Q: What volume of the unit cell has been measured for EuAl3Pd2 (P6/mmm, 18 atoms per cell, diffraction)?
A: 331.3 Å³.

Task: give the experimental result for Cs3Mo2BrO7 (P63/mmc, 26 atoms per cell, 293 K, diffraction).
Answer: volume of the unit cell 584.7 Å³

Task: give the experimental result for TaO2 (tetragonal, P42/mnm, 6 atoms per cell).
Answer: volume of the unit cell 67.97 Å³

Q: What volume of the unit cell has been measured for C10H8Cl2F2N2Pt (P-1, 25 atoms per cell, 150 K, diffraction)?
A: 298.6 Å³.

Q: What volume of the unit cell has been measured for W18O49 (P2/m, 67 atoms per cell, diffraction)?
A: 879.5 Å³.

Task: give the experimental result for Cs2CrO4 (Pnma, 28 atoms per cell, diffraction).
Answer: volume of the unit cell 579.8 Å³

Task: give the experimental result for C10H8BiCl3N2 (P-1, 48 atoms per cell, 100 K, diffraction).
Answer: volume of the unit cell 635.4 Å³

Q: What volume of the unit cell has been measured for Ce5Sn3Ag (Hf5Sn3Cu type, P63/mcm, 18 atoms per cell, X-ray diffraction)?
A: 537.1 Å³.

Q: What volume of the unit cell has been measured for SmF3 (P6322, Z = 6, diffraction)?
A: 303 Å³.

Task: give the experimental result for Gd3Al2Ni6 (Im-3m, Z = 4, diffraction).
Answer: volume of the unit cell 722.7 Å³

Task: give the experimental result for LaPd2B2C (I4/mmm, Z = 2, polycrystal, powder X-ray diffraction).
Answer: volume of the unit cell 159.8 Å³

Q: What volume of the unit cell has been measured for K2Fe2S3O12 (P213, Z = 4, 293 K, diffraction)?
A: 1001 Å³.

Q: What volume of the unit cell has been measured for C9H10NSe (P-1, Z = 2, 296 K, diffraction)?
A: 432.5 Å³.

Q: What volume of the unit cell has been measured for PrNiO3 (Pnma, 20 atoms per cell, diffraction)?
A: 221.9 Å³.

Task: give the experimental result for C6H3O5N2Cl (P21, 34 atoms per cell, 293 K, diffraction).
Answer: volume of the unit cell 412.1 Å³

Task: give the experimental result for C6H8O5N3Cl (P-1, Z = 2, 298 K, diffraction).
Answer: volume of the unit cell 492.1 Å³